Calculated properties

r²SCAN with HSE06 band edges run on cubic pyrochlore yttrium pyrogermanate, oxygen self-interstitial finished: transition level above valence band (+2/+1) = 0.55 eV, transition level below conduction band (+2/+1) = 4.64 eV, transition level above valence band (+1/0) = 0.95 eV, transition level below conduction band (+1/0) = 4.24 eV, transition level above valence band (0/-1) = 2.76 eV, transition level below conduction band (0/-1) = 2.43 eV
r²SCAN with spin–orbit coupling run on Ni14PdCu [Amm2] finished: spin magnetisation = 0.72 T
r²SCAN run on Sc4TiTa3N8 [R-3m] finished: nearest neighbours (Ti–N) = 2.17 Å, nearest neighbours (Ta–N) = 2.18 Å, nearest neighbours (Sc–N) = 2.22 Å
r²SCAN run on amorphous O-Sc (40 at.% Sc, balance O), carbon replacing oxygen, mean of the individual site values (remark: the same calculation in HSE06 failed its lab check; a learned potential made the glass) finished: transition level above valence band (0/-2) = 2.58 eV, transition level above valence band (+1/-2) = 2.57 eV
LDA+SOC run on Ru3Ge [Fm-3m] finished: magnetic moment = 0.22 μB per atom
HSE run on La2Te2S [Cmc21] finished: calculated least direct gap = 1.85 eV, calculated band gap with spin-orbit coupling = 1.65 eV, calculated least direct gap with spin-orbit coupling = 1.75 eV
vdW-DF3-opt2 run on claudetite I (arsenic trioxide) finished: volume = 15.6 Å³ per atom; vs measured: volume = 15.30 Å³/atom (diffraction)
r²SCAN+U run on MgSc2MoO6 [P1] (remark: without LO-TO splitting) finished: highest zone-center phonon = 678 cm⁻¹
r²SCAN+U run on Co3Sn(PO4)4 [Pm] finished: bulk over shear modulus = 1.21, longitudinal sound speed = 5.62 km/s, transverse sound speed = 3.53 km/s, mean sound speed = 3.88 km/s, Debye temperature = 513 K, minimum lattice thermal conductivity = 1.4 W/(m K)
r²SCAN run on Ba2MnTeO6 [Fm-3m], +0.75% isotropic strain within the (001) plane (remark: not the ground state) finished: lowest optical phonon at the zone centre (negative if imaginary) = 108.3 cm⁻¹
r²SCAN with HSE06 band edges run on ZnIn2SnP4 [I-42m], iron replacing tin finished: transition level above valence band (0/-1) = 0.29 eV, transition level below conduction band (0/-1) = 1.17 eV, transition level above valence band (-1/-2) = 1.40 eV, transition level below conduction band (-1/-2) = 0.06 eV
r²SCAN run on AlVO4 (aluminum vanadate) [P2/c] finished: strongest infrared line = 223 cm-1, strongest infrared line's intensity = 1697 km/mol, total infrared intensity = 9756 km/mol, highest polar longitudinal frequency = 871 cm-1